Computed values

r2SCAN with spin–orbit coupling gives Al2Ni3V in #123 an orbital moments (spins along c, V) of -0.005 μB and an orbital moments (spins along a, V) of -0.005 μB.

r2SCAN predicts that InNpO4 in #65 has an electron density of states mass of 3.3 m_e, an effective density of conduction states at 300 K of 1.5e+20 per cm³, a distance to the next conduction band of its spin of 0.21 eV, a hole mass of 14 m_e, a hole density of states mass of 21 m_e and an effective density of valence states at 300 K of 2.3e+21 per cm³.

r2SCAN+U gives NiSn(BO3)2 in R-3 a bulk modulus of 176 GPa.

AM05 gives cubic BSb an energy of formation of 0.36 eV per atom.

r2SCAN+U and HSE06 predicts that CoCuO6Te in #7 has an elastic constant (C44) of 127 GPa, an elastic constant (C55) of 124 GPa, an elastic constant (C66) of 196 GPa, an elastic constant (C15) of 1.7 GPa, an elastic constant (C25) of 0.6 GPa and an elastic constant (C35) of 0.4 GPa.

As measured, InO4Ta (P2/c) has a volume of 11.98 Å³/atom (diffraction). PBE gives wolframite InO4Ta in #13 a volume of 12.5 Å³ per atom.

r2SCAN with HSE06 band edges predicts that Mg replacing Na (MgNa) in Na3O6Rb2Re in #12 (Wyckoff site 4h, x = 0, y = 0.17, z = 0.5) (remark: further charges may be stable) has a zero phonon line (hole capture at charge 0) of 2.51 eV, a relaxation energy (hole capture at charge 0) of 0.87 eV, a mean phonon energy (hole capture at charge 0) of 70 meV, a lower bound on the Huang Rhys factor (hole capture at charge 0) of 12.3, a classical barrier to nonradiative capture (hole capture at charge 0) of 0.78 eV and an emission peak if radiative (hole capture at charge 0) of 1.65 eV.

r2SCAN+rVV10 gives C12H18N4 in #14 an elastic constant (C11) of 23.2 GPa, an elastic constant (C12) of 10.8 GPa, an elastic constant (C13) of 4.8 GPa, an elastic constant (C22) of 19.3 GPa, an elastic constant (C23) of 11.7 GPa and an elastic constant (C33) of 14.5 GPa.

HSE06 predicts that N on Ga's site in wurtzite GaN in P63mc has an emission width at 300 K (hole capture at charge 0) of 0.53 eV.

r2SCAN+rVV10 with HSE06 band edges predicts that Fm-3m TiN(100) on Pa-3 RuTe2(100) (remark: this method failed a lab check: a barrier's change between two metals on one substrate) has an electron barrier of -0.347 eV and a hole barrier of 1.05 eV.

r2SCAN+rVV10 predicts that I6PuRb2 in #2 has a mean Bader basin volume (Rb) of 31.7 Å³, a mean Bader basin volume (Pu) of 20.7 Å³ and a mean Bader basin volume (I) of 51.6 Å³.

r2SCAN+U gives CaF6FeRb2 in #139 an energy of formation of -3.26 eV per atom.

r2SCAN gives CGe2MoWY2 in #8 (+3% axial strain along [001] at fixed cross-section) a mean distance to the nearest neighbour of 2.355 Å, a shortest distance from Ge to its first shell of neighbours of 2.587 Å and a longest distance from Ge to its first shell of neighbours of 2.706 Å.

PBEsol predicts that NiV in #123 has an energy of formation of -0.21 eV per atom.

PET-OMat-S (machine-learned potential) gives CoS6Ti3 in #146 (R3 configuration, 50% heteroatomic pairs) an energy relative to the R-3 order of 37.88 meV/atom.

r2SCAN+D3(BJ) gives Pt2SSe2SnTe3 in #8 (remark: doubtful: the cell and its end members may not have kept one structure) an energy of mixing from SnPt2SSe5 and SnPt2STe5 in the Cm structure of 26.52 meV/atom.